The first ionization potential of the Na atom is 5.14 eV.

The first ionization potential of Mg is 7.65 eV.

Tables give the first ionization potential of Al as 5.99 eV.

The first ionization potential of the Si atom is 8.15 eV.